HSE06+D3 gives MgGeO<sub>3</sub> (magnesium metagermanate) (P2<sub>1</sub>/m, #11) (uniaxially strained by +3% along [010]) a calculated smallest direct gap of 5.061 eV, a strain energy E<sub>s</sub> of 9.492 meV per atom and a uniaxial stress σ (positive in tension) of 8.391 GPa. Experimentally, unstrained MgGeO3 (Pbca) has an optical gap of 5.68 eV (polycrystal, 295 K, diffuse reflectance).
TPSS gives Mg<sub>5</sub>CdO<sub>6</sub> (Amm2, #38) (in the unit cell of Mg<sub>5</sub>ZnO<sub>6</sub>) a calculated smallest direct gap of 2.712 eV.
GFN1-xTB (tight binding) predicts that GeSi<sub>2</sub> (P-3m1, #164) (at 0.5 GPa) has a calculated smallest direct gap of 0.804 eV.
HSE06 predicts that cubic perovskite potassium zinc fluoride (at 15 GPa) has a calculated smallest direct gap of 9.163 eV.
HSE06 gives ScIn<sub>2</sub>GaN<sub>4</sub> (C2/m, #12) a calculated smallest direct gap of 2.424 eV.
LDA predicts that In<sub>2</sub>BP<sub>3</sub> (I-4m2, #119) (uniaxially strained by +3% along [001]) has a calculated smallest direct gap of 0.249 eV.
HSE06 gives GaAl3P2As2 (Pmm2) a calculated smallest direct gap of 2.178 eV.
HSE06 predicts that a (11-20)-oriented surface of AcTlSe<sub>2</sub> (R-3m, #166) (11.3 Å thick) has a calculated smallest direct gap of 1.939 eV.
r2SCAN0 predicts that CsAgSnCl<sub>6</sub> (P312, #149) ([11-20], [1-100] shear strain component = +6.75%) has a calculated smallest direct gap of 4.342 eV.
HSE06 gives Li4HF3 (Pm-3m) (-0.75% uniaxial strain along [111]) a calculated smallest direct gap of 8.662 eV, a strain energy E<sub>s</sub> of 0.320 meV per atom and a uniaxial stress σ (positive in tension) of -1.053 GPa.
B3PW91 predicts that SnBi<sub>4</sub>S<sub>7</sub> (Cm, #8) (uniaxially strained by -3% along [100]) has a calculated smallest direct gap of 1.238 eV.
DD-PBE0 gives RbCsIn2Se4 (P-6m2) a calculated smallest direct gap of 2.229 eV.
CAM-B3LYP gives TiOsAl<sub>2</sub> (F-43m, #216) a calculated smallest direct gap of 3.086 eV.
HSE12s predicts that K<sub>2</sub>PbSnSb<sub>2</sub> (P3m1, #156) has a calculated smallest direct gap of 0.649 eV.
WC gives AgAlO<sub>2</sub> (silver aluminate) (I-42d, #122) a calculated smallest direct gap of 0.869 eV.
GW (G0W0 from r2SCAN) predicts that CdZn3Se4 (R3m) (+2.4% biaxial strain in the (11-20) plane, other dimensions held) has a calculated smallest direct gap of 1.745 eV. In the lab, CdZn3Se4 (alloy, F-43m) shows a band gap of 2.46 eV (film, 15 K, photoluminescence).